* tetragonal CaYAu5Ga2 [P4/mmm]: r²SCAN density of states at the Fermi level 0.39 per eV per atom
* orthorhombic Ba2CaF6 [Immm], Ba-site K (K_Ba), optimal growth conditions for forming the defect: r²SCAN with HSE06 band edges (remark: further charges may be stable) E_form at the VBM (q = 0) 0.95 eV, E_form at the VBM (q = -1) 2.50 eV
* tetragonal YFePdSi2 [I-4m2]: r²SCAN Fe–Si nearest-neighbor distance 2.39 Å, Pd–Si nearest-neighbor distance 2.39 Å, Y–Si nearest-neighbor distance 3.13 Å
* Rb4CuHg3F12 [I4/mmm]: r²SCAN+U VBM offset between the two spin channels 0.10 eV, opposite-spin conduction band edge above the CBM 0.02 eV
* monoclinic Rb2BaMgCl6 [P21/c]: r²SCAN+rVV10 formation energy relative to the convex hull 60 meV per atom, cohesive energy (E_coh) 3.82 eV/atom, ρ 2.98 g cm⁻³
* tetragonal CrMnIr2 [P4/mmm]: r²SCAN (remark: metallic, and in good metals electrons carry most of the heat) PBEsol Wiedemann-Franz electronic thermal conductivity κel at 300 K 52 W m⁻¹ K⁻¹, Pugh ratio (K/G) 1.54, longitudinal wave speed cL 5.30 km s⁻¹, S-wave velocity VS 3.13 km s⁻¹, mean sound velocity vm 3.47 km s⁻¹, θ_Debye 433 K, amorphous limit of the lattice thermal conductivity 1.1 W m⁻¹ K⁻¹
* orthorhombic TbMn2 [Cmcm]: r²SCAN C44 35.0 GPa, C55 41.3 GPa, C66 37.2 GPa
* orthorhombic ThReCo(001) surface [Imma]: r²SCAN specific surface energy 2.1 J/m2
* triclinic PtSe2I6 [P-1]: rVV10 atomic volume 37 Å³ per atom
* BiMn(AsO4)2 [I-4m2]: r²SCAN+U abs(CQ) for Mn 16.3 MHz, frequency of the uppermost Mn NQR line 4.90 MHz
* interface of SrxPb1−xSnO3 (x = 0.5) with BaTiO3 (substrate: BaTiO3(001)): a dielectric-dependent hybrid + SOC (remark: this method failed a lab check: barrier for electrons) conduction band offset Ec(BaTiO3) − Ec(Sr0.5Pb0.5SnO3) -0.464 eV
* tetragonal FePd15Sn4 [P4/mmm]: r²SCAN Fe–Pd nearest-neighbor distance 2.72 Å, NN Pd–Pd separation 2.72 Å, Pd–Sn nearest-neighbor distance 2.82 Å
* triclinic CaGe2O5(10-1)/polar orthorhombic ZrO2(100) heterostructure: r²SCAN+rVV10 with HSE06 band edges valence band offset Ev(CaGe2O5) − Ev(ZrO2) -0.392 eV, conduction band offset Ec(CaGe2O5) − Ec(ZrO2) -1.22 eV
* hexagonal Ti4Cd3 [P6/mmm]: r²SCAN+D3(BJ) (remark: doubtful) net magnetization 0.0 μ_B/atom
* monoclinic YAu8In2 [C2/m]: r²SCAN imaginary part of the interband dielectric function at 0.5 eV 120, imaginary part of the interband dielectric function at 0.75 eV 83, imaginary part of the interband dielectric function at 1 eV 57, imaginary part of the interband dielectric function at 1.25 eV 42, imaginary part of the interband dielectric function at 1.5 eV 34, imaginary part of the interband dielectric function at 2 eV 17
* MnNbSe5 [P21/m]: r²SCAN+rVV10 (remark: the magnetic order is undecided) maximum local magnetic moment 3.64 Bohr magnetons, magnetic polarization J 0.28 T, absolute value of the spin polarization at EF 61 %, energy gain of the FM state over the most stable alternative spin configuration -1 meV per magnetic atom
* rhombohedral Pd3AuSb6Te2 [R-3]: r²SCAN Pd 4d PDOS at EF (states/eV/Pd atom) 0.32, Au 5d PDOS at EF (states/eV/Au atom) 0.14, Sb 5s PDOS at EF (states/eV/Sb atom) 0.070, Sb 5p PDOS at EF (states/eV/Sb atom) 0.39, Te 5s PDOS at EF (states/eV/Te atom) 0.054, Te 5p PDOS at EF (states/eV/Te atom) 0.66
* R-3m Ba2NF(0001) on P63/mmc MoSe2(0001), fit 2: r²SCAN+rVV10 with HSE06 band edges valence band offset Ev(Ba2NF) − Ev(MoSe2) 0.709 eV, conduction band offset Ec(Ba2NF) − Ec(MoSe2) 1.15 eV
* cubic AlP(110)/cubic La2Hf2O7(110) heterostructure: r²SCAN+rVV10 with HSE06 band edges valence band offset Ev(AlP) − Ev(La2Hf2O7) 2.17 eV, conduction band offset Ec(AlP) − Ec(La2Hf2O7) -1.47 eV
* tetragonal TiCr2Ni9(116) surface [I4/mmm]: r²SCAN specific surface energy 2.3 J/m2
* In2AlSb3 [I-4m2]: GGA-PBEsol ρ 5.256 g cm⁻³, nearest-neighbor distance averaged over all atoms 2.751 Å, a 4.525 Å, c 19.19 Å, average distance from the Al site to its 4 nearest neighbors 2.696 Å
* orthorhombic Zn2Sn [Cmcm]: r²SCAN L* 93, a* coordinate in CIELAB color space 0.00, CIELAB b* 0.00, chroma in the CIE L*a*b* colour space 0.00
* beta-gallium oxide: r²SCAN+D4 lowest Γ-point phonon frequency excluding acoustic modes (imaginary reported as negative) 111.7 1/cm, ⟨ε∞⟩ 3.759, static refractive index n(0) averaged over directions 1.939; vs experiment: electronic permittivity = 3.57 (β), refractive index = 1.93
* orthorhombic BaMnO2Se [Cmcm], absolute temperature 300 K: r²SCAN median vg of heat-carrying phonons along the direction of lowest κ 1.5 km s⁻¹, κ-weighted median phonon lifetime for transport along the least conductive direction 11 ps
* C15b CaMgNi4: the RPA on formation and cohesion (on r²SCAN's orbitals) cohesive energy in the random-phase approximation 3.49 eV/atom, RPA formation energy -0.166 eV/atom
* triclinic C18H24N2O4 [P-1], under 2 GPa pressure: HSE06+D3 (remark: doubtful) electron effective mass 1.03 m₀
* orthorhombic CoRh [Amm2]: GGA-PBEsol lowest Γ-point phonon frequency excluding acoustic modes (imaginary reported as negative) 154.9 1/cm
* corundum-type In2O3 [R-3c], -3% uniaxial strain along [1-100]: r²SCAN atomic volume 13 Å³ per atom; vs experiment: unstrained In2O3 (R-3c): volume = 12.61 Å³/atom (diffraction)
* orthorhombic Ac2FeN3 [Immm]: r²SCAN hole effective mass along the c axis 0.78 m₀, hole eff. mass (a direction) 1.3 m₀, b-axis hole effective mass 2.9 m₀
* monoclinic MgCd5Cl12 [C2/m]: HSE06 computed band gap 5.1 eV
* Pt5Zn [Cmmm]: r²SCAN Pt 5d PDOS at EF (states/eV/Pt atom) 0.84, Zn 3d PDOS at EF (states/eV/Zn atom) 0.010
* CaPt2Au4 [I4/mmm]: r²SCAN Ca 3d PDOS at EF (states/eV/Ca atom) 0.18, Pt 5d PDOS at EF (states/eV/Pt atom) 0.58, Au 5d PDOS at EF (states/eV/Au atom) 0.11